{"compound": "PdNiGe", "space_group": "P4/nmm", "system": "Au substituting for Ni, 1 in 8", "method": "HISS", "density of states N(E) averaged over approximately E_F ± 0.4 eV [states/eV per atom]": 0.219}
{"compound": "intermetallic Sc6TiIn5", "space_group": "Cmmm, orthorhombic", "method": "DFT (r2SCAN)", "Ti local moment [Bohr magnetons]": 1.75}
{"compound": "strontium lead germanide Sr2PbGe2", "space_group": "Cmmm, orthorhombic", "method": "DFT (r2SCAN)", "CIE L*": 69, "colour parameter a*": -1, "CIELAB b* (+ yellow, − blue)": -3, "C* value in CIELAB color space": 3}
{"compound": "LiTiNiAl", "space_group": "F-43m", "method": "DFT (r2SCAN)", "energy above the hull (EAH) [meV atom⁻¹]": 0.0, "cohesive energy (E_coh) [eV per atom]": 4.11, "crystal density [g/cm3]": 4.55}
{"compound": "intermetallic Y3RuSn2", "space_group": "Pnma, orthorhombic", "method": "DFT (r2SCAN)", "electric field gradient (EFG) V_zz at ruthenium nuclei [×10²¹ V/m²]": 13.8, "η_Q(Ru)": 0.34, "Ru quadrupolar coupling constant C_Q (absolute value) [MHz]": 154, "max. NQR freq. (Ru) [MHz]": 45.1}
{"compound": "potassium neptunium iridium oxide K2NpIr3O12", "space_group": "R-3m, rhombohedral", "method": "DFT (r2SCAN)", "volume per atom [Å³/atom]": 15.1}
{"compound": "intermetallic Pt2AgIn4", "space_group": "R-3m, rhombohedral", "method": "DFT (r2SCAN)", "imaginary part of the dielectric constant due to interband transitions at 0.5 eV": 88, "imaginary part of the dielectric constant due to interband transitions at 0.75 eV": 64, "imaginary part of the dielectric constant due to interband transitions at 1 eV": 34, "imaginary part of the dielectric constant due to interband transitions at 1.25 eV": 21, "imaginary part of the dielectric constant due to interband transitions at 1.5 eV": 15, "imaginary part of the dielectric constant due to interband transitions at 2 eV": 10}
{"compound": "RbAs4O6At", "space_group": "P6/mmm, hexagonal", "method": "r2SCAN+rVV10", "electron effective mass m* [m0]": 0.42}
{"compound": "AlSb/In0.75Al0.25As0.625Sb0.375 heterojunction, strained to AlSb (001)", "method": "HSE06 with spin–orbit coupling", "E_c(In0.75Al0.25As0.625Sb0.375) - E_c(AlSb) [eV]": -1.01, "E_v(AlSb) - E_v(In0.75Al0.25As0.625Sb0.375) [eV]": -0.0502, "calculated band gap E_g of AlSb [eV]": 1.54, "calculated band gap E_g of In0.75Al0.25As0.625Sb0.375 [eV]": 0.487}
{"compound": "palladium ruthenium fluoride PdRuF6", "space_group": "R-3, rhombohedral", "method": "DFT (r2SCAN)", "magnetic moment per atom [μB per atom]": 0.00}
{"compound": "CdC10N2H8I2", "space_group": "Cmmm, orthorhombic", "system": "hole-type charge carriers", "method": "HSE06 with spin–orbit coupling", "S at carrier concentration 1e+18 cm⁻³ and T = 900 K [μV/K]": 668, "S at carrier concentration 1e+19 cm⁻³ and T = 900 K [μV/K]": 469, "S at carrier concentration 1e+20 cm⁻³ and T = 900 K [μV/K]": 269, "S at carrier concentration 1e+21 cm⁻³ and T = 900 K [μV/K]": 57}
{"compound": "Ce2SnAt2", "space_group": "R-3m, rhombohedral", "method": "r2SCAN+rVV10", "magnetic moment per atom [μB per atom]": 0.00}
{"compound": "Li2PtS2", "space_group": "Cmc21", "method": "DFT (r2SCAN)", "lowest zone-center optical phonon frequency (negative if imaginary) [cm⁻¹]": 11.43, "average ε_∞": 7.303, "static refractive index n(0) averaged over directions": 2.702}
{"compound": "C2H4F2O6Pb2S2", "space_group": "C2/c, monoclinic", "method": "r2SCAN+rVV10", "volume per atom [Å³/atom]": 11.9, "measured": "volume 11.99 Å³/atom (100 K, diffraction)"}
{"compound": "crystalline NbWC2 electrode on HfO2, with 7 O/nm² at the interface", "method": "DFT (r2SCAN)", "remark": "a learned potential made the glass", "workfunction of the detached gate metal [eV]": 5.450}
{"compound": "C6H2N10O10", "space_group": "P2_1/c, monoclinic", "method": "r2SCAN+rVV10", "occupation n_2p per C atom": 2.5, "band center ε_2p − E_VBM of occupied C states [eV]": -6.16, "occupation n_1s per H atom": 0.6, "band center ε_1s − E_VBM of occupied H states [eV]": -6.39, "occupation n_2p per O atom": 4.2, "band center ε_2p − E_VBM of occupied O states [eV]": -3.55}
{"compound": "intermetallic Sc3MgAg2", "space_group": "P4/mmm, tetragonal", "method": "DFT (r2SCAN)", "ratio of absorption cross-section to particle volume for a small sphere suspended in water at wavelengths of 400 to 700 nm [μm²/μm³]": 28, "ratio of absorption cross-section to particle volume for a small sphere suspended in water at wavelengths of 700 to 1350 nm [μm²/μm³]": 8.7}
{"compound": "lanthanum tin oxide LaSnO", "space_group": "P4/nmm, tetragonal", "system": "temperature: 300, mass of: O, mass: 128.0", "method": "Boltzmann equation in r2SCAN, with O's mass set to 128", "remark": "without scattering by electrons; metallic, and in good metals electrons carry most of the heat; the lattice part leaves out scattering by electrons, so may be too high", "phonon thermal conductivity along the b axis at T = 300 K from r²SCAN Boltzmann transport calculations with the mass of one atomic species modified [W m⁻¹ K⁻¹]": 3.47, "c-axis lattice thermal conductivity at 300 K from the Boltzmann transport equation in r2SCAN with the atomic mass of one element altered [W m⁻¹ K⁻¹]": 0.80}
{"compound": "TbHoSi2O7", "space_group": "C2, monoclinic", "method": "DFT (r2SCAN)", "E(VB) − E(VB−1) [eV]": 0.08}
{"compound": "calcium nickel copper antimonide Ca3Ni2Cu2Sb4", "space_group": "P-3m1, trigonal", "method": "DFT (r2SCAN)", "D(E_F) [per eV per atom]": 0.47}
{"compound": "Sc3AsTe", "space_group": "P2_1/m, monoclinic", "method": "DFT (r2SCAN)", "elastic stiffness constant C46 [GPa]": 0.2}
{"compound": "CoO (cobalt monoxide)", "space_group": "R-3m, rhombohedral", "method": "r2SCAN+U shifted to the HSE06 gap", "n_⊥c (λ = 589 nm)": 2.22, "index of refraction for c-polarized light (589 nm)": 2.19, "measured": "CoO (B1, Fm-3m): refractive index 2.33 (at 589 nm); CoO (Fm-3m): refractive index 2.3 (at 589 nm)"}
{"compound": "tetragonal NbAs(101) on a monazite NdPO4(010) substrate", "method": "r2SCAN+rVV10", "remark": "this method failed a lab check: work of separation", "work of separation [J/m^2]": 0.84}
{"compound": "protoenstatite (magnesium metasilicate)", "system": "300 K", "method": "DFT (r2SCAN)", "lattice thermal conductivity along the a axis within a single 100 nm grain [W m⁻¹ K⁻¹]": 2.9, "grain-interior phonon thermal conductivity parallel to b at 100 nm grain size [W m⁻¹ K⁻¹]": 3.0, "κ_L along c in a single 100 nm grain [W m⁻¹ K⁻¹]": 7.3}